Calculated properties

| crystal | space group | case | theory | computed min. direct gap [eV] | lab value |
|---|---|---|---|---|---|
| SiC | P3m1 | - | RPBE | 2.872 | SiC (cubic, F-43m): smallest direct gap = 6.0 eV (300 K) |
| rock-salt SrSe | Fm-3m | at 2 GPa | PBEsol0 | 4.617 | SrSe (NaCl structure, Fm-3m) at ambient pressure: smallest direct gap = 4.47 eV (2 K, at X) |
| 2H-tin disulfide | - | biaxially strained by +1.6% in the (0001) plane | HSE06@PBE | 2.138 | unstrained SnS2 (P-3m1): smallest direct gap = 2.88 eV (optical measurement) |
| cubic boron phosphide | - | biaxially strained by +0.75% in the (110) plane | DFT (PBE) | 3.240 | BP (F-43m): smallest direct gap = 4.25 eV (film, photo- and electroreflectance) |